Task: estimate the r²SCAN, harmonic, at constant volume result for hexagonal WNiP2 [P6_3/mmc, No. 194] (element: Ni).
Answer: Cv (r2SCAN, harmonic, T = 298 K) 86.4 J/(mol K)

Q: What does DFT-PBEsol give for Ca3PbS4 [Pm-3m]?
A: The isotropically averaged linear thermal expansion coefficient (TEC) at room temperature is 13.76 ppm/K, the Grüneisen parameter at room temperature is 1.538, the CP(T = 300 K) is 190.72 J/(mol K) and the entropy at 298.15 K is 257.52 J/(mol K).

Q: What does a learned potential, quasi-harmonic to first order, at constant pressure, on a structure that the potential relaxed and DFT didn't give for cubic ZnMoO4 [Fd-3m, No. 227]?
A: The molar heat capacity Cp at room temperature using a machine-learning force field is 113.4 J/(mol K).

Task: estimate the PBEsol, harmonic, at constant volume result for LaInBr4 [I41/amd].
Answer: constant-volume heat capacity at 298 K (PBEsol, harmonic approximation) 147.0 J/(mol K)

Q: What does PBEsol, harmonic give for rhombohedral NaTa(BO3)2 [R-3, No. 148]?
A: The upper bound over lower bound of the lowest phononic bandgap from DFT-PBEsol (taken as 1 without a gap) is 1.04, the zero-point vibrational energy calculated with PBEsol is 94.4 meV/atom and the S_vib (298 K, PBEsol) is 169 J/(mol K).

Q: What does PET-OMAD, harmonic (on a structure that the potential relaxed and DFT didn't) give for orthorhombic RbCuSe [Cmcm, No. 63] (element: Cu)?
A: The edge ratio ν_high/ν_low of the lowest-lying vibrational band gap predicted by an ML potential (1 for a gapless spectrum) is 1.08, the vibrational zero-point energy calculated with a machine learning force field is 20.3 meV/atom, the S_vib (298 K, MLIP) is 142.5 J/(mol K), the MLIP harmonic CV(298 K) is 72.3 J/(mol K), the copper phonon band centre from a machine-learned interatomic potential is 144 1/cm and the √⟨u²⟩ per Cartesian direction for Cu at T = 298 K (machine-learned force field) is 0.160 angstrom.

Q: What does DFT-PBEsol give for tetragonal RbInTe2 [I4/mcm, No. 140]?
A: The minimum optical phonon frequency ω_min at the Γ point (imaginary modes negative) is 42.82 1/cm, the isotropically averaged linear thermal expansion coefficient (TEC) at room temperature is 27.52 ppm/K, the linear thermal expansivity normal to the c-axis at room temperature is 33.06 ppm/K, the c-axis coefficient of thermal expansion (CTE) at room temperature is 16.43 ppm/K, the Grüneisen parameter at room temperature is 1.263 and the CP(T = 300 K) is 100.96 J/(mol K).

Task: estimate the a learned potential, harmonic, on a structure that the potential relaxed and DFT didn't result for tetragonal Na2CN2 [I4/mmm, No. 139].
Answer: edge ratio ν_high/ν_low of the lowest-lying vibrational band gap predicted by an ML potential (1 for a gapless spectrum) 1.99, vibrational zero-point energy calculated with a machine learning force field 85.2 meV/atom and S_vib (298 K, MLIP) 110.5 J/(mol K)

Task: estimate the PET-OMAD-S (machine-learned potential) result for Y3Ag2Ir [P-3m1].
Answer: isotropically averaged linear thermal expansion coefficient (TEC) at room temperature 12.14 ppm/K, Grüneisen parameter at room temperature 1.770, CP(T = 300 K) 148.62 J/(mol K) and entropy at 298.15 K 262.44 J/(mol K)

As measured, LiBr (Fm-3m) at ambient pressure has a heat capacity of 48.9 J/(mol K) (300 K). As measured, LiBr (NaCl structure, Fm-3m) at ambient pressure has a Grüneisen parameter of 1.88 (298 K, thermodynamic). As measured, LiBr (NaCl type, Fm-3m) at ambient pressure has a linear thermal expansion coefficient of 50 10⁻⁶/K. As measured, LiBr (cubic, Fm-3m) at ambient pressure has a standard entropy of 74.1 J/(mol K) (298 K).
Task: estimate the DFT-PBE result for B1 LiBr (pressurized to 5 GPa).
Answer: isotropically averaged linear thermal expansion coefficient (TEC) at room temperature 25.12 ppm/K, Grüneisen parameter at room temperature 1.648, CP(T = 300 K) 47.82 J/(mol K) and entropy at 298.15 K 64.24 J/(mol K)

Task: estimate the DFT-PBEsol result for B2NAs [P-4m2].
Answer: minimum optical phonon frequency ω_min at the Γ point (imaginary modes negative) 304.6 1/cm, isotropically averaged linear thermal expansion coefficient (TEC) at room temperature 5.082 ppm/K, linear thermal expansivity normal to the c-axis at room temperature 6.447 ppm/K, c-axis coefficient of thermal expansion (CTE) at room temperature 2.350 ppm/K, Grüneisen parameter at room temperature 1.193 and CP(T = 300 K) 60.12 J/(mol K)

Q: What does PBEsol, quasi-harmonic to first order, at constant pressure, with the electrons' part, if any give for orthorhombic Ba2Pd3Ge5 [Ibam, No. 72]?
A: The isobaric heat capacity Cp at room temperature (PBEsol) is 252 J/(mol K).

Task: estimate the DFT-PBEsol result for B2 PdCu [Pm-3m, No. 221].
Answer: isotropically averaged linear thermal expansion coefficient (TEC) at room temperature 12.04 ppm/K, Grüneisen parameter at room temperature 2.174, CP(T = 300 K) 49.30 J/(mol K) and entropy at 298.15 K 68.94 J/(mol K)

Q: What does DFT-PBEsol give for CsCl-type TiRu?
A: The isotropically averaged linear thermal expansion coefficient (TEC) at room temperature is 6.397 ppm/K, the Grüneisen parameter at room temperature is 1.671, the CP(T = 300 K) is 46.18 J/(mol K) and the entropy at 298.15 K is 52.14 J/(mol K).

Experiment gives TiNi2Sn (cubic full Heusler, Fm-3m) at ambient pressure a linear thermal expansion coefficient of 13.3 10⁻⁶/K (295 K, dilatometry).
Q: What does DFT-PBEsol give for TiNi2Sn [Fm-3m] (at 4 GPa)?
A: The minimum optical phonon frequency ω_min at the Γ point (imaginary modes negative) is 126.3 1/cm, the isotropically averaged linear thermal expansion coefficient (TEC) at room temperature is 15.32 ppm/K, the Grüneisen parameter at room temperature is 2.991, the CP(T = 300 K) is 99.88 J/(mol K) and the entropy at 298.15 K is 145.12 J/(mol K).

Task: estimate the a learned potential, quasi-harmonic to first order, at constant pressure, on a structure that the potential relaxed and DFT didn't result for triclinic Zn17V6O32 [P-1, No. 2].
Answer: molar heat capacity Cp at room temperature using a machine-learning force field 1089 J/(mol K)